Simulation summary

Formula & Symmetry & Case & Theory & Remark & Result & measured \\
\hline
Cs₂KCrCl₆ & No. 225 & - & r²SCAN+U+rVV10 & - & NN Cr–Cl separation 2.35 Å; NN K–Cl separation 2.93 Å; NN Cs–Cl separation 3.75 Å & - \\
Sr3Hg2 & P4/mbm & (310) surface, ending in Hg over Sr & r²SCAN & - & perpendicular relaxation of the outermost mercury atoms away from the slab's central plane -0.32 Å & - \\
TlCuZrSe3 & Cmcm & at 300 K & r²SCAN & - & κL,a 1.6 W m-1 K-1; κL along b 0.36 W m-1 K-1; κL,c 1.2 W m-1 K-1 & thermal conductivity = 1.15 W/(m K) (295 K) \\
Y₃Fe₄Ge₂Si₄ & No. 65 & double counting: fixed, bands: r2scan, kelvin: 600 & r²SCAN+DMFT at 600 K with a fixed double counting & - & magnetic-ion contribution to the states at the poorer edge of the DMFT gap (0 if there is no gap or a wide band sets it) 0.00 % & - \\
2H-stannic sulfide & - & Sn vacancy defect & r²SCAN+rVV10 with HSE06 band edges & further charges may be stable & emission FWHM at 300 K for electron capture in charge state +2 0.43 eV & - \\
La₃RhSi₂ & No. 62 & - & r²SCAN & - & cell volume per atom 26.1 Å³/atom & - \\
Sr₂IrCd & No. 8 & (001)-plane biaxial strain: +1.5% & PBEsol & without LO-TO splitting & highest-frequency Γ mode without LO–TO splitting 169 1/cm & - \\
RbGd₂CuSe₄ & No. 63 & T/K = 300 & r²SCAN+rVV10 & - & 50% quantile of the κL-weighted phonon frequency distribution 37 1/cm; 90% quantile of the κL-weighted phonon frequency distribution 81 1/cm & - \\